Computed values

With r2SCAN+D3(BJ), we obtain for C6H4Br2O2Se [No. 7] (at 1.5 GPa) a mean atomic volume of 12.6 Å^3/atom. Experiment gives C6H4Br2O2Se (Pc) at ambient pressure a volume of 13.96 Å³/atom (120 K, diffraction).
Calculations on LiCrSi2O6 [P21/c] with HSE06 yield a largest unsigned sphere-projected magnetic moment among chromium sites of 2.41 μB. Experiment gives LiCrSi2O6 (P21/c) an ordered moment of 2.06 μB (for Cr, by neutron diffraction).
With r2SCAN+rVV10, we obtain for K4Au2BiSb (potassium gold bismuth antimonide) [No. 38] an electron DOS effective mass of 0.44 m₀, a conduction band effective density of states N_c at 300 K of 7.3e+18 cm^-3, an E_CB2 − E_CB1 of 0.34 eV, a m_h* of 1.6 m₀, a density-of-states mass m_d* for holes of 1.5 m₀ and a VB effective density of states at 300 K of 4.7e+19 cm^-3.
Calculations on TaNbAu10 [C2/m] with HSE06 yield a mean atomic volume of 17.6 Å^3/atom.
With r2SCAN+rVV10, we obtain for ZnIr2Te4 (zinc iridium telluride) [No. 227] an electron band mass of 0.46 m₀.
With r²SCAN, we obtain for SrNi2GeAs [No. 107] a ΔH_f of -0.64 eV per atom.
Calculations on Zn3BN3 [P4/mmm] with r²SCAN yield a wavenumber of the lowest-lying optical phonon at the Brillouin zone centre (negative if imaginary) of 81.46 cm-1.
With r²SCAN, we obtain for ScRu2Ge2 [I4/mmm] a real permittivity ε′ at 633 nm of 5.1 and an Im(ε) at 633 nm of 18.
With r2SCAN+rVV10, we obtain for the Va_Tl (q = 0) defect in TlGdSe2 (thallium gadolinium selenide) [No. 166] (Tl-rich) a ΔE_f without atomic relaxation of 1.21 eV.
With r²SCAN, we obtain for monoclinic CsH2PO4 [No. 11] an average QTAIM atomic volume of Cs of 36.4 Å³, an average QTAIM atomic volume of H of 1.2 Å³, an average QTAIM atomic volume of P of 2.9 Å³ and an average QTAIM atomic volume of O of 18.4 Å³.
With OFR2, we obtain for Ca2Au2AsBi [P3m1] a mean atomic volume of 23.4 Å^3/atom.
Calculations on SrBe6ON4 [C2/c] with r2SCAN shifted to the HSE06 gap yield an E_onset (direct absorption, α = 1/μm) of 5.30 eV, a calculated excess of the optical onset over the energy gap of 0.78 eV, an E_onset (direct absorption, α = 10/μm) of 5.92 eV, an α_dir(589 nm) of 0.00 per μm and a η_max of an ideal 0.5 μm thick solar cell (direct transitions only) of 0.0 %.
Calculations on Hf4GaSiC2 [No. 187] with r²SCAN yield a N_5d(E_F) of Hf in states/(eV·Hf atom) of 0.48, a N_4s(E_F) of Ga in states/(eV·Ga atom) of 0.019, a N_4p(E_F) of Ga in states/(eV·Ga atom) of 0.16, a N_3p(E_F) of Si in states/(eV·Si atom) of 0.19 and a N_2p(E_F) of C in states/(eV·C atom) of 0.044.
With r2SCAN+U, we obtain for CrSnF4 (chromium tin fluoride) [No. 15] a Cr–F nearest-neighbor distance of 1.99 Å and a Sn–F nearest-neighbor distance of 2.12 Å.
Calculations on Bi4Al5Ir3O18 (bismuth aluminum iridium oxide) [No. 3] with HSE06 yield a calculated bandgap of 1.94 eV.
Calculations on Cs2Li2SrBr6 (cesium lithium strontium bromide) [No. 12] with r2SCAN+rVV10 shifted to the HSE06 gap yield a refractive index along the b axis at 589 nm of 1.68, a n(589 nm) at 25° from c of 1.68 and a refractive index for 589 nm light polarised at an angle of 52° to the a-axis of 1.69.
Calculations on Ni3Mn3S8 (nickel manganese sulfide) [No. 166] with r²SCAN (remark: metallic, and in good metals electrons carry most of the heat) yield a bulk-to-shear modulus ratio of 1.85, a longitudinal sound velocity of 5.37 km s⁻¹, a transverse sound velocity of 3.01 km s⁻¹, a mean sound velocity v_m of 3.35 km s⁻¹, a Debye characteristic temperature of 395 K and a κ_L,min of 1.0 W/(m·K).
With r²SCAN, we obtain for alpha-AgSO4 [C2/c] a C11 of 173 GPa, a C12 of 13.1 GPa, a C13 of 21.8 GPa, a C22 of 56.3 GPa, a C23 of 9.9 GPa and a C33 of 50.1 GPa.
With r²SCAN, we obtain for Ba3IrO6 (barium iridium oxide) [No. 12] (remark: not the ground state; without LO-TO splitting) a highest Γ-point phonon frequency of 723 cm-1.
With r²SCAN, we obtain for La3AsO6 [No. 36] an electron DOS effective mass of 9.4 m₀, a conduction band effective density of states N_c at 300 K of 7.2e+20 cm^-3, an E_CB2 − E_CB1 of 0.00 eV, a m_h* of 4.7 m₀, a density-of-states mass m_d* for holes of 11 m₀ and a VB effective density of states at 300 K of 8.8e+20 cm^-3.
Calculations on TiV2N [P4/nmm] with r²SCAN (remark: metallic, and in good metals electrons carry most of the heat) yield an electronic contribution to the thermal conductivity at 300 K (Wiedemann–Franz law) of 18 W/(m·K), a bulk-to-shear modulus ratio of 2.12, a longitudinal sound velocity of 7.50 km s⁻¹, a transverse sound velocity of 4.04 km s⁻¹, a mean sound velocity v_m of 4.51 km s⁻¹, a Debye characteristic temperature of 590 K and a κ_L,min of 1.7 W/(m·K).
Calculations on the Ca-Sc-Al compound CaSc3Al8 [No. 160] with r²SCAN yield an optical absorption per unit volume of a small spherical particle in water between 400 and 700 nm of 14 μm²/μm³ and an optical absorption per unit volume of a small spherical particle in water between 700 and 1350 nm of 4.8 μm²/μm³.
Calculations on the Va_Ge (q = 0) defect in Ge3TeSe2 [No. 156] with r2SCAN+rVV10 yield a change in net spin moment caused by a single vacancy of 0.00 μB.
With r²SCAN, we obtain for YP5O14 [No. 1] an effective mass of holes at 7° to the bc-plane normal of 16 m₀ and a hole mass 9° off [01−1] of 43 m₀.
With r²SCAN, we obtain for PtCuAg [P3m1] an unscreened free-carrier plasma energy ħω_p of 7.11 eV, a minimum unscreened plasma energy over polarizations of 5.93 eV, a Q_LSP (−ε′/ε″) at 633 nm of 0.73, a solar-weighted absorptance of an optically thick sample of 28 %, a light transmittance τ_v of a 10 nm layer of 30 % and a width of the hyperbolic region of 0.00 eV.
With HSE06, we obtain for LiTl2GaF6 (lithium thallium gallium fluoride) [No. 225] a calculated minimum direct band gap of 5.36 eV, a calculated fundamental gap including spin–orbit effects of 5.16 eV and a calculated minimum direct band gap with spin-orbit coupling of 5.16 eV.
With r²SCAN, we obtain for ordered Mg1.5Zn1.5Au [No. 63] a mean atomic volume of 17.4 Å^3/atom.
Calculations on NbO2 (niobium oxide) [No. 12] with r²SCAN yield a number of electrons in occupied 4d states per Nb atom of 2.9, a barycentre of the filled part of the Nb 4d band referenced to the Fermi energy of -5.27 eV, a number of electrons in occupied 2p states per O atom of 4.8 and a barycentre of the filled part of the O 2p band referenced to the Fermi energy of -5.96 eV.
With r²SCAN, we obtain for CrThO4(IO3)2 [No. 19] a number of electrons in occupied 5p states per I atom of 2.2, a barycentre of the filled part of the I 5p band referenced to the valence band edge E_v of -5.05 eV, a number of electrons in occupied 2p states per O atom of 4.8 and a barycentre of the filled part of the O 2p band referenced to the valence band edge E_v of -2.14 eV.
With r2SCAN with HSE06 band edges, we obtain for C on N's site in orthorhombic MgSiN2 [Pna21] (site 4a at 0.11 0.16 0.42) an emission FWHM at 300 K for electron capture in charge state 0 of 0.60 eV.
With r2SCAN+rVV10 with HSE06 band edges, we obtain for Ca-ended CaSnO3(010) covered by Re(0001) an n-type SBH of 0.37 eV.
With r²SCAN, we obtain for BaSiTeO6 [No. 163] a bulk modulus B of 117 GPa.